[r2SCAN meta-GGA] rhombohedral MgCdZn3O5 (space group No. 160) (remark: without LO-TO splitting): ω_max(Γ) = 638 1/cm
[PET-OMat-S+D3(BJ) (machine-learned potential)] tetragonal KAg2PS4 (space group No. 121) (remark: without LO-TO splitting): ω_max(Γ) = 520 1/cm
[DFT (PBEsol)] monoclinic Cu3Sn4 (space group No. 12) (remark: without LO-TO splitting): ω_max(Γ) = 188 1/cm
[rVV10] scheelite SrWO4 (space group No. 88) (remark: without LO-TO splitting): ω_max(Γ) = 887 1/cm [lab value: highest zone-centre phonon = 921 cm⁻¹ (room-temperature Raman scattering)]
[r2SCAN meta-GGA] orthorhombic MgRuO4 (space group No. 30), +1.6% biaxial strain in the (001) plane, other dimensions held (remark: without LO-TO splitting): ω_max(Γ) = 700 1/cm
[DFT (PBEsol)] tetragonal Hf4ZrRh (space group No. 123) (remark: without LO-TO splitting): ω_max(Γ) = 162 1/cm
[HSE06 hybrid DFT] trigonal LaMnSbO6 (space group No. 149) (remark: without LO-TO splitting): ω_max(Γ) = 708 1/cm
[DFT (PBEsol)] rhombohedral In2Ga2Al3P7 (space group No. 160) (remark: without LO-TO splitting): ω_max(Γ) = 458 1/cm